Formula; Symmetry; Case; Method; Remark; Result; experimental value
In4P3Sb; P-43m; -; GGA-PBEsol; -; "Hill shear modulus 27.54 GPa; polycrystalline Young's modulus (Hill) 71.42 GPa; stiffness matrix element C11 83.10 GPa; stiffness matrix element C12 46.22 GPa; stiffness matrix element C44 36.05 GPa; νH 0.297"; -
Al1 B3 N4; P-43m; -; GGA-PBEsol; -; "Hill shear modulus 243.9 GPa; polycrystalline Young's modulus (Hill) 581.7 GPa; stiffness matrix element C11 559.2 GPa; stiffness matrix element C12 193.7 GPa; stiffness matrix element C44 295.8 GPa"; -
zinc-blende GaP; F-43m; -; GGA-PBEsol; -; "Hill shear modulus 53.18 GPa; polycrystalline Young's modulus (Hill) 131.9 GPa; stiffness matrix element C11 134.3 GPa; stiffness matrix element C12 59.98 GPa; stiffness matrix element C44 67.62 GPa; frequency of the highest optical mode at Γ in the computed cell 359.4 cm^-1"; shear modulus 56.5 GPa, Young's modulus 140 GPa, C11 142 GPa (cubic, single crystal, 298 K), C12 62.03 GPa, C44 70.5 GPa (single crystal, 298 K)
In2PAs; P-4m2; -; GGA-PBEsol; -; "Hill shear modulus 28.98 GPa; polycrystalline Young's modulus (Hill) 74.85 GPa; stiffness matrix element C11 105.2 GPa; stiffness matrix element C12 28.21 GPa; stiffness matrix element C13 46.83 GPa; stiffness matrix element C33 84.08 GPa"; -
Ga1 In1 N2; R-3m; -; PET-MAD-S 1.6 (machine-learned potential); -; "Hill shear modulus 108.3 GPa; polycrystalline Young's modulus (Hill) 277.7 GPa; stiffness matrix element C11 382.2 GPa; stiffness matrix element C12 155.2 GPa; stiffness matrix element C13 99.45 GPa; stiffness matrix element C33 438.9 GPa"; -
ScGaPAs; R3m; on the lattice of InGaPAs; GGA-PBEsol; -; "Hill shear modulus 7.77 GPa; polycrystalline Young's modulus (Hill) 22.46 GPa; stiffness matrix element C11 93.06 GPa; stiffness matrix element C12 49.37 GPa; stiffness matrix element C13 53.65 GPa"; -
brucite MgH2O2; P-3m1; uniaxial strain ∥ [11-20]: +1%; PBE+D3(BJ); -; "Hill shear modulus 42.96 GPa; polycrystalline Young's modulus (Hill) 102.6 GPa; E_strained − E_unstrained 0.296 meV atom⁻¹; tension-positive uniaxial stress 1.474 GPa; νH 0.194"; unstrained MgH2O2 (P-3m1): shear modulus 35.8 GPa (Brillouin elastic constants)
Cd2 Hg1 S1 Se2; I-4m2; -; PET-OMat-S (machine-learned potential); -; "Hill shear modulus 15.45 GPa; polycrystalline Young's modulus (Hill) 41.63 GPa; stiffness matrix element C11 71.14 GPa; stiffness matrix element C12 25.54 GPa; stiffness matrix element C13 39.78 GPa; stiffness matrix element C33 56.95 GPa"; -
zincblende GaSb; F-43m; uniaxial strain ∥ [001]: +1%; GGA-PBEsol; -; "Hill shear modulus 30.78 GPa; polycrystalline Young's modulus (Hill) 76.69 GPa; E_strained − E_unstrained 0.389 meV atom⁻¹; tension-positive uniaxial stress 0.593 GPa; νH 0.246; polycrystalline longitudinal sound velocity 4.054 km/s"; "unstrained GaSb (F-43m): Poisson's ratio 0.248 (isotropic average of measured elastic constants), longitudinal speed of sound 4.3 km/s; unstrained GaSb (sphalerite, F-43m): Young's modulus 76 GPa; unstrained GaSb (zincblende, F-43m): shear modulus 35.4 GPa (isotropic polycrystal average)"
O1 S3 Sr4; Pm-3m; -; GGA-PBEsol; -; "Hill shear modulus 37.97 GPa; polycrystalline Young's modulus (Hill) 93.39 GPa; frequency of the highest optical mode at Γ in the computed cell 245.7 cm^-1; νH 0.230; polycrystalline longitudinal sound velocity 5.262 km/s; transverse sound velocity vt of the polycrystalline aggregate 3.116 km/s"; -
MgHg2Te3; I-4m2; -; GGA-PBEsol; -; "Hill shear modulus 12.89 GPa; polycrystalline Young's modulus (Hill) 34.88 GPa; stiffness matrix element C11 62.72 GPa; stiffness matrix element C12 23.76 GPa; stiffness matrix element C13 34.12 GPa; stiffness matrix element C33 47.83 GPa"; -
Mg4Ag3Au; Im-3m; -; PET-OMAD-S (machine-learned potential); -; "Hill shear modulus 29.00 GPa; polycrystalline Young's modulus (Hill) 76.66 GPa; frequency of the highest optical mode at Γ in the computed cell 258.3 cm^-1; ΔH_mix relative to MgAg (Pm-3m) and MgAu (Pm-3m) -4.485 meV atom⁻¹; νH 0.322"; -
Ag1 Al2 Cu1; R3m; -; PET-OMAD-S (machine-learned potential); -; "Hill shear modulus 20.58 GPa; polycrystalline Young's modulus (Hill) 57.81 GPa; stiffness matrix element C11 141.7 GPa; stiffness matrix element C12 82.21 GPa; stiffness matrix element C13 67.48 GPa; stiffness matrix element C33 191.6 GPa"; -
B6 Ca1; Pm-3m; -; GGA-PBEsol; -; "Hill shear modulus 84.25 GPa; polycrystalline Young's modulus (Hill) 213.5 GPa; stiffness matrix element C11 439.5 GPa; stiffness matrix element C12 9.29 GPa; stiffness matrix element C44 39.55 GPa; νH 0.267"; Young's modulus 451 GPa (B6 Ca1 type)
In1 N2 Sc1; R3m; biaxially strained by -1.6% in the (0001) plane; GGA-PBEsol; -; "Hill shear modulus 43.82 GPa; polycrystalline Young's modulus (Hill) 120.1 GPa; stiffness matrix element C11 241.9 GPa; stiffness matrix element C12 126.5 GPa; stiffness matrix element C13 99.70 GPa"; -
Mo1 N2 Ta1; P-6m2; -; PET-OMat-S (machine-learned potential); -; "Hill shear modulus 184.0 GPa; polycrystalline Young's modulus (Hill) 470.4 GPa; stiffness matrix element C11 601.5 GPa; stiffness matrix element C12 211.6 GPa; stiffness matrix element C13 221.9 GPa; stiffness matrix element C33 673.1 GPa"; -
Al1 In2 N3; P-3m1; -; GGA-PBE; -; "Hill shear modulus 105.0 GPa; polycrystalline Young's modulus (Hill) 264.6 GPa; stiffness matrix element C11 333.9 GPa; stiffness matrix element C12 129.9 GPa; stiffness matrix element C13 83.49 GPa"; -
CdMnO2; P3m1; -; MACE-MPA-0 (machine-learned potential); not the ground state; "Hill shear modulus 16.42 GPa; polycrystalline Young's modulus (Hill) 46.38 GPa; stiffness matrix element C11 117.7 GPa; stiffness matrix element C12 79.02 GPa; stiffness matrix element C13 76.02 GPa; stiffness matrix element C33 99.86 GPa"; -
Al3 In1 Sb4; R3m; -; PET-OMAD-S (machine-learned potential); -; "Hill shear modulus 26.28 GPa; polycrystalline Young's modulus (Hill) 66.83 GPa; stiffness matrix element C11 89.63 GPa; stiffness matrix element C12 30.89 GPa; stiffness matrix element C13 25.56 GPa; stiffness matrix element C33 95.12 GPa"; -
antifluorite Li2S; Fm-3m; -; GGA-PBE; -; "Hill shear modulus 33.08 GPa; polycrystalline Young's modulus (Hill) 78.07 GPa; stiffness matrix element C11 84.21 GPa; stiffness matrix element C12 18.89 GPa; stiffness matrix element C44 33.36 GPa; νH 0.180"; -
AlTiC2; R-3m; -; PET-OMat-S (machine-learned potential); -; "Hill shear modulus 90.38 GPa; polycrystalline Young's modulus (Hill) 237.0 GPa; stiffness matrix element C11 350.2 GPa; stiffness matrix element C12 121.7 GPa; stiffness matrix element C13 157.2 GPa; stiffness matrix element C33 309.8 GPa"; -
α-Zr2N2S; -; -; GGA-PBEsol; -; "Hill shear modulus 84.49 GPa; polycrystalline Young's modulus (Hill) 217.4 GPa; stiffness matrix element C11 287.9 GPa; stiffness matrix element C12 146.6 GPa; stiffness matrix element C13 102.3 GPa"; -
B3 MgS; -; -; PET-OMAD-S (machine-learned potential); -; "Hill shear modulus 17.68 GPa; polycrystalline Young's modulus (Hill) 47.97 GPa; stiffness matrix element C11 69.23 GPa; stiffness matrix element C12 49.08 GPa; stiffness matrix element C44 25.75 GPa; frequency of the highest optical mode at Γ in the computed cell 330.2 cm^-1"; -
Ge1 O2; I4_1/amd; -; GGA-PBEsol; -; "Hill shear modulus 89.78 GPa; polycrystalline Young's modulus (Hill) 231.3 GPa; relative energy (rutile phase = 0) 72.21 meV atom⁻¹; νH 0.288; polycrystalline longitudinal sound velocity 7.403 km/s"; "Ge1 O2 (amorphous): Young's modulus 43 GPa, longitudinal speed of sound 3.61 km/s (290 K); Ge1 O2 (amorphous, vitreous): Poisson's ratio 0.197 (298 K); Ge1 O2 (rutile structure, P42/mnm): shear modulus 150.8 GPa (298 K, isotropic average)"